First-principles data

| Formula | Symmetry | System | Functional | Remark | Result |
|---|---|---|---|---|---|
| SrAl2 | Imma | pH: 7 | a Pourbaix diagram (r2SCAN, with tabulated energies of ions and oxides) | - | driving force to decompose in water at pH 7 and 0 V 4.53 eV per atom; share of its atoms other than O and H that dissolve or leave as gas at pH 7 and 0 V 33 % |
| BiO | R$\bar{3}$m | - | r2SCAN+rVV10 | - | net magnetic moment 0.00 μB per atom |
| Li11Pt5 | Pm-3m | - | DFT-r2SCAN | - | net magnetic moment 0.00 μB per atom |
| Ag$_2$GeO$_3$ | Pmmn | - | DFT-PBE | doubtful | density of states within about 0.4 eV of the Fermi level 0.106 states/eV per atom |
| Ca$_3$Tb$_2$Si$_3$O$_{12}$ | Ia$\bar{3}$d | - | DFT-r2SCAN | 4f levels left out | calculated band gap 4.35 eV |
| NiUO4 | Imma | - | r2SCAN+U | - | volume 12.1 Å³ per atom |
| crystal of CuI grown under hydrogen at 10^0 bar, anion share 0.8 and a temperature of 210 °C, with lithium doping of 10^15.5 per cm³ | - | - | HSE (33% exact exchange) with PBEsol spin-orbit and vibrational edge shifts | hydrogen from H2 or its compound with the anion, whichever gives it the lower chemical potential | acceptor level 0.150 eV |
| LuRu$_2$Sn | Fm$\bar{3}$m | - | DFT-PBEsol | - | density of states within about 0.2 eV of the Fermi level 1.149 states/eV per atom; mean Fermi velocity 2.704 10⁵ m/s; shear modulus (Hill average) 75.47 GPa; Young's modulus (Hill average) 198.1 GPa; elastic constant C11 264.5 GPa; elastic constant C12 131.3 GPa |